Computed values

rVV10 gives L10 PdZn (P4/mmm) a volume of 14.8 Å^3/atom. Experimentally, it has a volume of 14.06 Å³/atom (diffraction). r2SCAN gives KCd4Bi3 (R-3m) (no spin) a volume of 33.1 Å^3/atom. r2SCAN gives LiLuSi (P-62m) (no spin) a volume of 18.7 Å^3/atom. r2SCAN+U gives CsMnBr4 (C2221) a volume of 42.2 Å^3/atom. PBE predicts that CaNiSi (Pnma) has a volume of 17.3 Å^3/atom. PET-OMat-S+D3(BJ) (machine-learned potential) gives InAl2NAs2 (I-4m2) a volume of 19.0 Å^3/atom. PET-OMAD-S (machine-learned potential) gives CsBi2 (Fd-3m) a volume of 37.1 Å^3/atom. LDA predicts that clausthalite (PbSe) has a volume of 27.5 Å^3/atom. Experiment gives it a volume of 28.45 Å³/atom (120 K, diffraction). r2SCAN gives CsHfF5 (Pnma) a volume of 19.3 Å^3/atom. r2SCAN predicts that SrZnAl3 (I4mm) has a volume of 21.0 Å^3/atom. PBE predicts that Ru2Rh (P-3m1) has a volume of 14.0 Å^3/atom. r2SCAN predicts that ordered Cd0.8Zn0.2Se (I-4m2) has a volume of 27.6 Å^3/atom. r2SCAN gives CsCuHfSe2S (Cmcm) a volume of 25.5 Å^3/atom. r2SCAN predicts that CsLiBaPbO4 (Cmc21) has a volume of 18.9 Å^3/atom. r2SCAN predicts that Hf3B2N2 (R3m) has a volume of 11.0 Å^3/atom. LDA predicts that Ba (Im-3m) (+1.2% uniaxial strain along [111]) has a volume of 50.2 Å^3/atom. As measured, unstrained Ba (Im-3m) has a volume of 63.44 Å³/atom (300 K, diffraction). r2SCAN gives NaCl-type ScAs (at 5 GPa) a volume of 19.6 Å^3/atom. Experimentally, ScAs (Fm-3m) at ambient pressure has a volume of 20.39 Å³/atom (diffraction). PET-OMat-S+D3(BJ) (machine-learned potential) gives wurtzite ZnS (P63mc) a volume of 19.5 Å^3/atom. Measurements on it find a volume of 19.81 Å³/atom (diffraction). r2SCAN+rVV10 gives PbClF (P-62m) a volume of 19.5 Å^3/atom. Experiment gives PbClF (P4/nmm) a volume of 20.32 Å³/atom (diffraction). r2SCAN predicts that NaYS2 (C2/m) has a volume of 22.3 Å^3/atom. Experiment gives NaYS2 (R-3m) a volume of 22.49 Å³/atom (302 K, diffraction). r2SCAN predicts that CaB2O4-I has a volume of 11.0 Å^3/atom. In experiments on it, the volume is 10.98 Å³/atom (diffraction). GFN1-xTB (tight binding) predicts that alpha-Ti (P63/mmc) has a volume of 18.3 Å^3/atom. When Ti (P63/mmc) is measured, the volume is 17.66 Å³/atom (diffraction). r2SCAN predicts that K2PoF6 (P-31m) has a volume of 19.4 Å^3/atom. PET-OMat-S (machine-learned potential) gives rhombohedral Al4C3 (R-3m) (at 4 GPa) a volume of 11.4 Å^3/atom. Experiment gives Al4C3 (R-3m) at ambient pressure a volume of 11.42 Å³/atom (diffraction). r2SCAN+rVV10 predicts that Rb2SmScTe4 (R-3m) has a volume of 36.1 Å^3/atom. r2SCAN predicts that Ni3Cu2Be4Zn2 (I4/mmm) (no spin) has a volume of 10.0 Å^3/atom. Tersoff (force field) gives ordered Ge0.25Si0.75 (P3m1) (+1.6% biaxial strain in the (0001) plane) a volume of 21.1 Å^3/atom. r2SCAN predicts that LiAlF4 (Cccm) has a volume of 11.9 Å^3/atom. r2SCAN predicts that NaInS2 (I-42d) has a volume of 26.5 Å^3/atom. When NaInS2 (R-3m) is measured, the volume is 20.76 Å³/atom (diffraction). PBEsol gives γ-TiCu (P4/nmm) (-3.6% biaxial strain in the (110) plane) a volume of 13.2 Å^3/atom. In experiments on unstrained TiCu (P4/nmm), the volume is 14.22 Å³/atom (diffraction). PET-MAD-S 1.6 (machine-learned potential) gives ordered Cd0.5Hg0.5S (P-4m2) a volume of 25.8 Å^3/atom. r2SCAN predicts that ScOsO4 (P2/c) has a volume of 11.4 Å^3/atom.